Calculated properties

When trigonal TiSn$_3$SSe$_7$ in P3m1 is calculated with mBEEF, the hole effective mass (harmonic mean over directions) is 0.214 m_e. We ran LDA on orthorhombic SrCuSi$_2$ in Cmcm and found that its calculated bandgap is 0.0 eV. We ran r2SCAN+rVV10 on tetragonal FrLiTe in P4/nmm and found that its 5s orbital population per Te atom (occupied states) is 1.8, its mean energy of the filled tellurium 5s states measured from the valence band edge is -9.56 eV, its 5p orbital population per Te atom (occupied states) is 5.3 and its mean energy of the filled tellurium 5p states measured from the valence band edge is -0.95 eV. When YIr2Ga2 in I4/mmm is calculated with r2SCAN, the main component V$_{zz}$ of the EFG tensor at Y is 10.8 ×10²¹ V/m², the asymmetry parameter η of the Y EFG tensor is 0.00, the main component V$_{zz}$ of the EFG tensor at Ga is -1.75 ×10²¹ V/m², the asymmetry parameter η of the Ga EFG tensor is 0.00, the magnitude of C$_Q$(Ga) is 7.23 MHz and the highest nuclear quadrupole resonance frequency of gallium is 3.61 MHz. We ran r2SCAN shifted to the HSE06 gap with spin–orbit coupling on zero-dimensional perovskite Cs4PbBr6 in R-3c and found that its refractive index n (λ → ∞) is 1.81, its high-frequency dielectric constant is 3.27, its n(589 nm) is 1.87, its long-wavelength birefringence is 0.010, its birefringence at a wavelength of 589 nm is 0.010 and its V$_d$ is 18. When C15 HfMo$_2$(110)/mullite-type Bi$_2$Al$_4$O$_9$(001) is calculated with r2SCAN+rVV10 (remark: this method failed a lab check: work of separation), the ideal work of separation is 2.71 J m-2. When glassy Ge$_{0.13}$Te$_{0.11}$Se$_{0.27}$S$_{0.49}$ is calculated with r2SCAN+rVV10 (remark: a learned potential made the glass; this method failed its lab check; its conductivities tend to be low), the thermal conductivity at 100 K from Allen-Feldman theory is 0.117 W/m·K, the thermal conductivity at 150 K from Allen-Feldman theory is 0.124 W/m·K, the thermal conductivity at 200 K from Allen-Feldman theory is 0.127 W/m·K, the thermal conductivity at 250 K from Allen-Feldman theory is 0.129 W/m·K, the thermal conductivity at 400 K from Allen-Feldman theory is 0.131 W/m·K and the thermal conductivity at 500 K from Allen-Feldman theory is 0.131 W/m·K. We ran r2SCAN with HSE06 band edges on a S-on-Se antisite defect ($\mathrm{S_{Se}}$) in orthorhombic Cu$_2$HgSiSe$_2$S$_2$ in Fmm2 (in the growth that favours it most) and found that its midgap formation energy is 0.09 eV. Experiment gives YCrO4 (I41/amd) a highest zone-centre phonon of 863.1 cm⁻¹ (powder, Raman). We ran r2SCAN+U on tetragonal yttrium chromate(V) in I4$_1$22 (remark: without LO-TO splitting) and found that its top zone-centre optical mode is 895 cm-1. When triclinic C$_{12}$H$_{12}$N$_{10}$O$_{10}$S$_2$Zn in P-1 is calculated with HSE06, the calculated minimum vertical gap between the valence and conduction bands is 5.03 eV and the calculated E$_g$ (with SOC) is 4.98 eV. When Na6ZnCl8 in Fm-3m is calculated with HSE06, the calculated bandgap is 5.9 eV. When orthorhombic Sc$_6$Fe$_2$In in Immm is calculated with r2SCAN with spin–orbit coupling, the magnetization due to electron spin is 0.08 T. When a neutral Co vacancy in NpCo2 in Fd-3m (24-atom cell) is calculated with BEEF-vdW, the electronic DOS in a window of about ±0.4 eV centered on the Fermi energy is 1.971 states/eV per atom, the spin polarization around the Fermi energy is 42.38 %, the net magnetic moment of the simulation cell (spin only) is 19.02 μ_B and the largest atomic spin magnetic moment is 3.156 μ_B. We ran r2SCAN on MnInHfS3 in Cmcm and found that its calculated bandgap is 0.0 eV. We ran r2SCAN on cubic Sc$_6$Sn$_2$ON in Fm-3m and found that its λ at the reflectance dip is 600 nm and its R at the reflectance dip is 28 %. We ran r2SCAN on monoclinic AgCrTeO$_6$ in Cc and found that its elastic shear modulus is 42.5 GPa, its Young's modulus of elasticity is 112 GPa, its Poisson ratio is 0.32, its density ρ is 5.91 g/cm³, its bulk modulus is 90.6 GPa and its elastic anisotropy index Aᵁ is 1.5. We ran r2SCAN+rVV10 on monoclinic Tl$_2$InCl$_5$ in C2/c and found that its main component V$_{zz}$ of the EFG tensor at Tl is -4.43 ×10²¹ V/m², its asymmetry parameter η of the Tl EFG tensor is 0.71, its main component V$_{zz}$ of the EFG tensor at In is 11.5 ×10²¹ V/m², its asymmetry parameter η of the In EFG tensor is 0.29, its magnitude of C$_Q$(In) is 215 MHz and its highest nuclear quadrupole resonance frequency of indium is 35.5 MHz. When the (001) facet of tetragonal Mg$_4$InSn$_5$ in P4/mmm (outermost layer a half layer of In, subsurface Sn) is calculated with r2SCAN, the surface energy per unit area is 0.3 J m-2. When P63/mmc Mg(10-10) on P-62m NaO(0001) is calculated with r2SCAN+rVV10 (remark: this method failed a lab check: work of separation), the ideal work of separation is 3.27 J m-2. We ran r2SCAN on tetragonal Bi$_2$Cu$_2$O$_2$SeS in P4mm and found that its formation energy per atom is -0.7 eV atom⁻¹. When tetragonal Ca$_2$MgSn in P4/mmm is calculated with r2SCAN, the imaginary part of the dielectric constant due to interband transitions at 0.5 eV is 4.5, the imaginary part of the dielectric constant due to interband transitions at 0.75 eV is 19, the imaginary part of the dielectric constant due to interband transitions at 1 eV is 39, the imaginary part of the dielectric constant due to interband transitions at 1.25 eV is 25, the imaginary part of the dielectric constant due to interband transitions at 1.5 eV is 19 and the imaginary part of the dielectric constant due to interband transitions at 2 eV is 18. We ran r2SCAN+rVV10 on tetragonal LiAlPo$_2$ in I-42d and found that its magnitude of C$_Q$(Al) is 0.685 MHz, its highest nuclear quadrupole resonance frequency of aluminum is 0.205 MHz, its main component V$_{zz}$ of the EFG tensor at Po is -64.7 ×10²¹ V/m² and its asymmetry parameter η of the Po EFG tensor is 0.71. When tetragonal Ni$_5$SnSb in P4/mmm is calculated with SevenNet-0 (machine-learned potential), the elastic stiffness coefficient c$_{44}$ is 52.02 GPa, the ν$_{VRH}$ is 0.390, the speed of sound (longitudinal, polycrystalline) is 4.928 km s⁻¹, the shear sound speed (polycrystalline) is 2.093 km s⁻¹ and the θ$_D$ from elastic constants is 290.2 K. When anti-bixbyite trimagnesium dinitride (at 300 K) is calculated with r2SCAN, the phonon frequency below which 50% of the heat is carried for a grain size of 100 nm is 125 cm-1 and the phonon frequency below which 90% of the heat is carried for a grain size of 100 nm is 270 cm-1. When orthorhombic MnNi$_{14}$Zn in Amm2 is calculated with r2SCAN, the mean Bader charge on manganese atoms is 0.64 e, the mean Bader charge on nickel atoms is -0.06 e and the mean Bader charge on zinc atoms is 0.20 e. When monoclinic BiGaO$_3$ in P2$_1$/c is calculated with r2SCAN, the average volume per atom is 14 Å3/atom. When triclinic Ni$_2$MnV$_3$(PO$_4$)$_6$ in P1 is calculated with r2SCAN+U shifted to the HSE06 gap, the n (λ = 589 nm, E at 29° to c) is 1.40, the principal refractive index at 589 nm (58° from a) is 1.67 and the RI at 589 nm (vibration direction 49° from b) is 1.82. We ran r2SCAN+rVV10 with HSE06 band edges on Si replacing Ga ($\mathrm{Si_{Ga}}$) in tetragonal MgGa$_2$SnAs$_4$ in I-42m (in the growth that favours it most) and found that its E$_{form}$ at the VBM (q = +1) is -0.39 eV and its E$_{form}$ at the VBM (q = 0) is 0.77 eV. When tetragonal Ba$_2$CaPd$_4$Bi$_3$ in P-4m2 is calculated with r2SCAN+rVV10, the DOS(E$_F$) (with SOC) is 0.51 per eV per atom. We ran r2SCAN on orthorhombic Dy$_2$Al$_3$Ge$_4$ in Cmce and found that its absorptive part ε$_2$ of the interband dielectric function averaged from 800 to 2500 nm is 42. When monoclinic C$_6$H$_{14}$CuN$_2$O$_5$ in C2/c is calculated with r2SCAN+rVV10, the hole effective mass at 2° from the a axis is 16 m_e and the b-axis hole mass m$_h$,b is 24 m_e. When Pd6AgAu3Sn2 in Cm is calculated with HSE06, the electronic DOS in a window of about ±0.4 eV centered on the Fermi energy is 0.246 states/eV per atom.